Calculated properties

delafossite CoPdO2 [R-3m] by LAK → polycrystalline shear modulus G 88.5 GPa, aggregate Young's modulus 231 GPa, Poisson's ratio of a randomly oriented polycrystal 0.305, elastic constant C11 317 GPa, elastic constant C12 112 GPa, elastic constant C13 110 GPa
CaF2 [Fm-3m] by LAK → polycrystalline shear modulus G 45.7 GPa, aggregate Young's modulus 118 GPa, Poisson's ratio of a randomly oriented polycrystal 0.292, elastic constant C11 176 GPa, elastic constant C12 53.5 GPa, elastic constant C13 53.5 GPa; vs experiment: shear modulus 42.4 GPa (fluorite, 298 K, Voigt-Reuss-Hill average), Young's modulus 96 GPa, Poisson's ratio 0.29 (fluorite, isotropic polycrystal average), C11 164.4 GPa (cubic, single crystal, 298 K), C12 46.75 GPa
spinel zinc gallium oxide by rev-vdW-DF2 → polycrystalline shear modulus G 79.4 GPa, aggregate Young's modulus 207 GPa, Poisson's ratio of a randomly oriented polycrystal 0.304, elastic constant C11 242 GPa, elastic constant C12 143 GPa, elastic constant C13 143 GPa; vs experiment: Young's modulus 227 GPa (polycrystal)
TbVO4 [I41/amd] by PBEsol → polycrystalline shear modulus G 50.7 GPa, aggregate Young's modulus 136 GPa, Poisson's ratio of a randomly oriented polycrystal 0.339, elastic constant C11 254 GPa, elastic constant C12 49.6 GPa, elastic constant C13 88.0 GPa; vs experiment: C11 240 GPa, C12 55 GPa
W5B21 [P6_3/m, #176] by r²SCAN+D3 → polycrystalline shear modulus G 262 GPa, aggregate Young's modulus 609 GPa, Poisson's ratio of a randomly oriented polycrystal 0.161
rock-salt thulium(II) telluride, 4f electrons in the valence by PBEsol → polycrystalline shear modulus G 31.9 GPa, aggregate Young's modulus 77.7 GPa, Poisson's ratio of a randomly oriented polycrystal 0.218, elastic constant C11 126 GPa, elastic constant C12 5.6 GPa, elastic constant C13 5.6 GPa; vs experiment: C11 102 GPa, C12 6 GPa
gadolinium gallium garnet (GGG) by vdW-DF-cx → polycrystalline shear modulus G 80.0 GPa, aggregate Young's modulus 207 GPa, Poisson's ratio of a randomly oriented polycrystal 0.292, elastic constant C11 267 GPa, elastic constant C12 114 GPa, elastic constant C13 114 GPa; vs experiment: shear modulus 88.3 GPa (garnet, 298 K, Hill average of single-crystal stiffnesses), Young's modulus 222 GPa (garnet), Poisson's ratio 0.28 (garnet, single crystal), C11 287 GPa (garnet), C12 114 GPa (garnet, single crystal, 298 K)
spinel CdCr2Se4 [Fd-3m] by r²SCAN+rVV10 → polycrystalline shear modulus G 27.3 GPa, aggregate Young's modulus 73.3 GPa, Poisson's ratio of a randomly oriented polycrystal 0.340, elastic constant C11 99.3 GPa, elastic constant C12 65.0 GPa, elastic constant C13 65.0 GPa
skutterudite cobalt triantimonide by r²SCANh → polycrystalline shear modulus G 70.0 GPa, aggregate Young's modulus 168 GPa, Poisson's ratio of a randomly oriented polycrystal 0.203, elastic constant C11 209 GPa, elastic constant C12 37.5 GPa, elastic constant C13 37.5 GPa; vs experiment: shear modulus 61 GPa (skutterudite, 298 K, 99% dense), Young's modulus 148 GPa (skutterudite, 298 K, 99% dense), Poisson's ratio 0.2 (skutterudite, 298 K, 99% dense)
beta-plumbous fluoride by r²SCAN0 → polycrystalline shear modulus G 26.2 GPa, aggregate Young's modulus 70.9 GPa, Poisson's ratio of a randomly oriented polycrystal 0.351, elastic constant C11 117 GPa, elastic constant C12 60.2 GPa, elastic constant C13 60.2 GPa; vs experiment: shear modulus 22.97 GPa (fluorite, 300 K, Hill average of single-crystal elastic constants, ultrasonic pulse), Young's modulus 60.6 GPa (β), Poisson's ratio 0.33 (β), C11 88.8 GPa (fluorite, single crystal), C12 47.2 GPa (cubic, single crystal, 300 K)
rutile-type manganous fluoride by r²SCAN → polycrystalline shear modulus G 29.3 GPa, aggregate Young's modulus 79.8 GPa, Poisson's ratio of a randomly oriented polycrystal 0.364, elastic constant C11 110 GPa, elastic constant C12 89.8 GPa, elastic constant C13 80.1 GPa; vs experiment: shear modulus 29.99 GPa (rutile, 293 K, Hill average of single-crystal constants, pulse ultrasonic), Poisson's ratio 0.349 (rutile, 293 K, Hill average of single-crystal constants, pulse ultrasonic), C11 102.4 GPa (rutile, single crystal, 300 K, ultrasonic velocity), C12 81.6 GPa (rutile, single crystal, ultrasonic light diffraction), C13 70.7 GPa (rutile, single crystal, 300 K, ultrasonic velocity)
orthorhombic caesium lead bromide by AM05 → polycrystalline shear modulus G 6.97 GPa, aggregate Young's modulus 18.4 GPa, Poisson's ratio of a randomly oriented polycrystal 0.322, elastic constant C11 27.2 GPa, elastic constant C12 9.6 GPa, elastic constant C13 16.2 GPa; vs experiment: Young's modulus 15.8 GPa
monazite-(Nd) (neodymium(III) phosphate) by r²SCAN+D4 → polycrystalline shear modulus G 64.1 GPa, aggregate Young's modulus 165 GPa, Poisson's ratio of a randomly oriented polycrystal 0.288, elastic constant C11 279 GPa, elastic constant C12 73.7 GPa, elastic constant C13 76.9 GPa; vs experiment: shear modulus 63 GPa (polycrystal), Young's modulus 157 GPa (monazite)
dwornikite (NiSO4·H2O) by revTPSS → polycrystalline shear modulus G 33.2 GPa, aggregate Young's modulus 84.6 GPa, Poisson's ratio of a randomly oriented polycrystal 0.274, elastic constant C11 162 GPa, elastic constant C12 66.8 GPa, elastic constant C13 38.7 GPa
rock-salt LaTe [Fm-3m] by PBE+D3 → polycrystalline shear modulus G 23.0 GPa, aggregate Young's modulus 61.4 GPa, Poisson's ratio of a randomly oriented polycrystal 0.332, elastic constant C11 162 GPa, elastic constant C12 10.6 GPa, elastic constant C13 10.6 GPa
Be3Al2Si6O18 [P6/mcc] by r²SCAN → polycrystalline shear modulus G 79.4 GPa, aggregate Young's modulus 209 GPa, Poisson's ratio of a randomly oriented polycrystal 0.313, elastic constant C11 314 GPa, elastic constant C12 133 GPa, elastic constant C13 122 GPa; vs experiment: shear modulus 79.2 GPa (beryl, single crystal, 298 K), Poisson's ratio 0.309 (beryl, single crystal, 298 K, sample of density 2.698 g/cm3, Hill average from single-crystal elastic constants, ultrasonic pulse), C11 287.3 GPa (beryl, single crystal, 298 K, sample II), C12 128.9 GPa (hexagonal, single crystal, 298 K), C13 118.5 GPa (hexagonal, single crystal, 298 K)